Computed values

Task: estimate the MACE-MPA-0 (machine-learned potential) result for PbPtPO6 (space group P312).
Answer: lowest zone-center optical phonon frequency (negative if imaginary) 61.73 cm^-1

Task: estimate the DFT (r2SCAN) result for the (101) surface of Ba3In2O6 (space group I4/mmm) (ending in InO over O).
Answer: computed surface bandgap Eg 1.36 eV

Q: What does MACE-MPA-0 (machine-learned potential) give for Sn2Ru2LaY (space group P4mm)?
A: The Voigt–Reuss–Hill shear modulus is 31.15 GPa, the Young's modulus (Voigt–Reuss–Hill average) is 80.38 GPa, the elastic constant C11 is 118.3 GPa, the elastic constant C12 is 46.58 GPa, the elastic constant C13 is 40.02 GPa and the elastic constant C33 is 91.08 GPa.

Task: estimate the DFT (r2SCAN) result for FeB-type HfB.
Answer: ⟨V_Bader⟩(Hf) 13.8 Å³ and ⟨V_Bader⟩(B) 12.0 Å³

Task: estimate the hybrid DFT (HSE06) result for PtFeCa2O6 (space group P21/c).
Answer: magnitude of the largest Fe magnetic moment within atomic spheres 3.97 Bohr magnetons, magnitude of the largest Pt magnetic moment within atomic spheres 0.34 Bohr magnetons and magnitude of the largest O magnetic moment within atomic spheres 0.18 Bohr magnetons

Q: What does DFT (r2SCAN) give for NaAl(CO3)(OH)2 (space group Imma)?
A: The energy above hull (E_hull) is 0.0 meV/atom, the cohesive energy (E_coh) is 5.09 eV/atom and the ρ_calc is 2.45 g/cc.
In the lab, it shows a density of 2.44 g/cm³ (dawsonite, specific gravity).

Task: estimate the PBEsol+DMFT at 600 K with a fixed double counting, paramagnetic result for RhMnSi (space group Pnma).
Answer: gap in the paramagnetic DMFT spectral function 0.0 eV, largest single-axis instantaneous local moment from dynamical mean-field theory 3.62 Bohr magnetons and largest long-time local moment (z component, paramagnetic DMFT) 3.45 Bohr magnetons

Task: estimate the r2SCAN+rVV10 result for HgCdSeS (space group R3m).
Answer: energy above hull (E_hull) 37 meV/atom, cohesive energy (E_coh) 2.45 eV/atom, ρ_calc 6.53 g/cc and formation energy per atom including spin-orbit coupling -0.490 eV/atom

Task: estimate the r2SCAN+U result for Ni2Ge3O8 (space group C2/m) (at 600 K).
Answer: phonon frequency below which 50% of the heat is carried 75 cm^-1 and phonon frequency below which 90% of the heat is carried 208 cm^-1

Task: estimate the DFT (r2SCAN) result for Pd2CuIn (space group P4/mmm).
Answer: bulk modulus K 153 GPa

Task: estimate the r2SCAN with HSE06 band edges result for a missing Cu atom (VCu) in TiCu2Rb2S4 (space group P42/mcm) (at the chemical potential limit most favorable to the defect).
Answer: formation energy with the Fermi level at midgap 0.10 eV

Task: estimate the r2SCAN with HSE06 band edges result for substitutional F on the O site (FO) in Ca2Ge3O8 (space group C2/m) (most favourable growth environment for this defect, position 4i, (x, y, z) = (0.39, 0, 0.54)).
Answer: formation energy (charge +1, Fermi level at VBM) -2.28 eV and formation energy (charge -1, Fermi level at VBM) 6.29 eV

Q: What does DFT (r2SCAN) give for La4BaSi3O13 (space group P63)?
A: The shortest Si–O distance is 1.62 Å, the shortest La–O distance is 2.31 Å and the shortest Ba–O distance is 2.67 Å.

Task: estimate the r2SCAN+rVV10 result for SbTe (space group P-3m1) (T = 300 K) (remark: metallic, and in good metals electrons carry most of the heat; the lattice part leaves out scattering by electrons, so may be too high).
Answer: κL along a 1.9 W/m·K and LTC along the b-axis 1.9 W/m·K

Task: estimate the DFT (r2SCAN) result for HoBCO (Cu3HoBa2O7).
Answer: second-order elastic constant C11 243 GPa, second-order elastic constant C12 129 GPa, second-order elastic constant C13 69.3 GPa, second-order elastic constant C22 273 GPa, second-order elastic constant C23 65.9 GPa and second-order elastic constant C33 161 GPa

Q: What does DFT-PBEsol give for ScKSe2 (space group P-3m1)?
A: The formation enthalpy is -1.61 eV/atom.

Task: estimate the PBEsol+DMFT result for Bi2Ru (space group Pnnm).
Answer: largest long-lived d-shell local moment in the paramagnetic state 0.090 Bohr magnetons, largest instantaneous d-electron local moment 1.438 Bohr magnetons and quasi-particle mass in units of the bare band mass 1.146

Q: What does r2SCAN+U give for FeSrSbO5 (space group C2/c)?
A: The ⟨V_Bader⟩(Sr) is 16.9 Å³, the ⟨V_Bader⟩(Fe) is 9.8 Å³, the ⟨V_Bader⟩(Sb) is 8.8 Å³ and the ⟨V_Bader⟩(O) is 14.9 Å³.

Q: What does r2SCAN+U give for CrBiO4 (space group Cmmm)?
A: The antiferromagnetic ordering temperature is 25 K, the mean-field estimate of the ordering temperature is 47 K, the Curie–Weiss temperature is -10 K, the magnon bandwidth W is 19 meV, the highest magnon speed is 3.5 km s⁻¹ and the spin-wave velocity along the slowest direction is 1.4 km s⁻¹.

Task: estimate the DFT (r2SCAN) result for PdNi3TiZrHfAs4 (space group Pm).
Answer: second-order elastic constant C46 -2.9 GPa

Task: estimate the DFT (r2SCAN) result for Zn2NaRb3H8 (space group P-3m1).
Answer: ⟨V_Bader⟩(Rb) 28.6 Å³, ⟨V_Bader⟩(Na) 10.1 Å³, ⟨V_Bader⟩(Zn) 17.2 Å³ and ⟨V_Bader⟩(H) 13.5 Å³

Q: What does r2SCAN+U give for K2SrNiN6O12 (space group Fm-3)?
A: The cell volume per atom is 13.1 Å³ per atom.
In the lab, K2SrNiN6O12 (Fm-3) shows a volume of 13.18 Å³/atom (diffraction).

Task: estimate the SevenNet-l3i5 (machine-learned potential) result for TaRuPb2O6 (space group P4/mmm).
Answer: Voigt–Reuss–Hill shear modulus 66.06 GPa, Young's modulus (Voigt–Reuss–Hill average) 174.9 GPa, elastic constant C11 296.0 GPa, elastic constant C12 97.10 GPa, elastic constant C13 102.6 GPa and elastic constant C33 293.1 GPa

Task: estimate the r2SCAN+U result for Ni3Mn2CrP6O24 (space group P1).
Answer: d ln M/d ln V 1.22

Q: What does DFT (r2SCAN) give for Nb3Mn2Ge (space group I41/amd)?
A: The ρ_calc is 8.14 g/cc, the decomposition energy (negative if stable) is 144 meV/atom, the cohesive energy (E_coh) is 5.07 eV/atom and the DOS(EF) is 0.72 per eV per atom.

Q: What does r2SCAN+rVV10 give for a cubic Co(100)/W(100) [Pm-3n] stack?
A: The work per unit area to separate the interface into two free surfaces is 5.70 J/m2, the minimum interfacial distance is 2.41 Å and the V_CPD is -0.71 eV.

Task: estimate the an independent-particle absorption spectrum (r2SCAN, shifted to HSE06's gap) result for wulfenite (PbMoO4) (space group I41/a).
Answer: computed blueshift of the optical absorption onset from the electronic band gap 0.14 eV, optical birefringence at 589 nm 0.107 and n at 589 nm 2.36
Experiment gives it a size of the birefringence of 0.122 (wulfenite, at 589 nm) and a refractive index of 2.4 (wulfenite, at 589 nm).

Task: estimate the HSE06+SOC result for p-type transport in CuLiO (space group I4/mmm).
Answer: maximum S²σ/τ at room temperature 5.8 ×10¹⁰ W/(m K² s), maximum S²σ/τ at 600 K 13 ×10¹⁰ W/(m K² s) and maximum S²σ/τ at 900 K 19 ×10¹⁰ W/(m K² s)

Q: What does DFT (r2SCAN) give for Cu2Au5CoSc8 (space group I4/mmm) (remark: doubtful)?
A: The max. atomic spin moment ms is 1.633 Bohr magnetons.

Task: estimate the DFT (r2SCAN) result for Na3CrBr6 (space group P-31c) (on the lattice of Na3CrCl6).
Answer: lowest zone-center optical phonon frequency (negative if imaginary) 10.38 cm^-1

Q: What does r2SCAN+rVV10 give for Sn4PdP2 (space group P2/m)?
A: The ⟨V_Bader⟩(Pd) is 21.9 Å³, the ⟨V_Bader⟩(Sn) is 24.4 Å³ and the ⟨V_Bader⟩(P) is 27.7 Å³.

Task: estimate the DFT (r2SCAN) result for LiNaK2O2 (space group Ibam).
Answer: c-axis hole mass mh,c 2.6 mₑ, effective mass of holes in the a direction 3.8 mₑ and mh* (∥ b) 11 mₑ